Calculated properties

Calculations on MnInZrS3 (Cmcm) with HSE06 yield a calculated Eg of 0.00 eV.
With HSE06, we obtain for C18H15N3O (No. 4) a calculated Eg of 3.83 eV.
Calculations on W6AlSi (Pm-3) with PBEsol yield an electrical resistivity at 300 K of 19.7 μΩ·cm.
With AM05, we obtain for Fe3AlSiGe (P4/nmm) a DOS near EF (about ±0.4 eV) of 0.678 states/eV per atom.
With r2SCAN, we obtain for Mg3Co4Si4 (magnesium cobalt silicide) (No. 217) an absorption cross section per unit volume of a small sphere in water from 400 to 700 nm of 13 μm²/μm³ and an absorption cross section per unit volume of a small sphere in water from 700 to 1350 nm of 8.3 μm²/μm³.
With PBEsol, we obtain for SrLa2HfO6 (strontium lanthanum hafnium oxide) (No. 146) (remark: without LO-TO splitting) a top zone-centre optical mode of 626 cm⁻¹.
With HSE06, we obtain for Ac(CN2)F (P21/m) a calculated minimum direct energy gap of 4.93 eV, a calculated Eg^SOC of 4.66 eV and a calculated Eg^dir (with SOC) of 4.93 eV.
Calculations on Sr6Rh2Au (P-31m) with r2SCAN yield a number of electrons in occupied 4d states per Rh atom of 9.2, a DOS-weighted average of E − EF over occupied Rh 4d states of -1.48 eV, a number of electrons in occupied 5d states per Au atom of 9.9 and a DOS-weighted average of E − EF over occupied Au 5d states of -4.66 eV.
With r2SCAN, we obtain for Ni2CoS6 (Pbca) a G of 70 GPa and a Young's modulus E of 169 GPa.
Calculations on YAsO3 (No. 160) with r2SCAN (remark: signs depend on the cell's orientation) yield a second-order NLO tensor element d22 of 2.57 pm/V, a second-order NLO tensor element d33 of 2.57 pm/V and a second-order NLO tensor element d31 of -0.51 pm/V.
With r2SCAN, we obtain for amorphous Ni58Zr35Si7 (remark: a learned potential made the glass) a density of 7.673 g/cc and a formation energy relative to the pure elements of -0.407 eV/atom.
Calculations on La7RhCl12 (lanthanum rhodium chloride) (No. 148) with r²SCAN+rVV10 yield a mean Bader effective charge QB of La of 1.71 e, a mean Bader effective charge QB of Rh of -2.59 e and a mean Bader effective charge QB of Cl of -0.78 e.
Calculations on NaCuZnSnSe4 (No. 82) with r2SCAN yield a calculated Eg of 0.50 eV.
With r2SCAN, we obtain for the Co-Al compound Co5Al (No. 65) a lowest q = 0 optical phonon frequency ν_opt (minus sign if imaginary) of 195.4 cm⁻¹.
Calculations on a N atom occupying a S lattice site in CuGeAsS (No. 160) (in the growth limit that most favours this defect) with r²SCAN with HSE06 band edges yield a defect formation energy at the valence band maximum (q = 0) of 2.53 eV and a defect formation energy at the valence band maximum (q = -1) of 2.60 eV.
Calculations on C12H14Br2CdN2 (No. 14) with r²SCAN+rVV10 shifted to the HSE06 gap yield a photon energy hν at the 1 per micron onset of direct absorption of 4.66 eV, a calculated offset of the absorption onset above the band gap of 0.41 eV, a photon energy hν at the 10 per micron onset of direct absorption of 5.23 eV, a linear absorption coefficient (direct transitions, 589 nm) of 0.00 per μm and a theoretical maximum power conversion efficiency of a 0.5 μm thick solar cell from direct absorption of 0.0 %.
Calculations on alpha-thorium dicarbide (No. 15) with r2SCAN yield a bulk modulus K of 124 GPa.
With PET-OMat-S (machine-learned potential), we obtain for ZnIn2SnP4 (Pmm2) a total energy with respect to the I-42m-ordered phase of 25.18 meV/atom.
With r²SCAN+D3(BJ)-ATM, we obtain for alpha-cristobalite germanium(IV) oxide ((110) biaxial strain, ε = +3%) a static dielectric constant of 5.3. Experiment gives unstrained GeO2 (P42/mnm) a static permittivity of 14.5 (single crystal, in the basal plane, infrared reflectance).
With r2SCAN, we obtain for the (110) surface plane of Ta-Ru compound TaRu3 (No. 221) an E_surf of 2.80 J/m^2.
Calculations on NaOsO4 (sodium osmium oxide) (No. 88) with r2SCAN yield a principal EFG component Vzz at the Na site of 0.25 ×10²¹ V/m², an asymmetry parameter of the electric field gradient at Na of 0.00, a size of the Na NMR quadrupolar coupling CQ of 0.620 MHz, a highest-frequency Na NQR line of 0.310 MHz, a principal EFG component Vzz at the O site of 7.17 ×10²¹ V/m² and an asymmetry parameter of the electric field gradient at O of 0.79.
Calculations on Ag4SF2 (P21/m) with r2SCAN yield a principal EFG component Vzz at the S site of 7.24 ×10²¹ V/m², an asymmetry parameter of the electric field gradient at S of 0.98, a size of the S NMR quadrupolar coupling CQ of 12.2 MHz and a highest-frequency S NQR line of 6.98 MHz.
With r2SCAN, we obtain for Ca4IrO6 (calcium iridium oxide) (No. 167) a Ca 3d contribution to N(EF) in states per eV per Ca atom of 0.009, an Ir 5d contribution to N(EF) in states per eV per Ir atom of 0.46 and an O 2p contribution to N(EF) in states per eV per O atom of 0.050.
Calculations on LiAgGaAlO4 (No. 7) with r²SCAN+rVV10 yield a G of 35 GPa and a Young's modulus E of 94 GPa.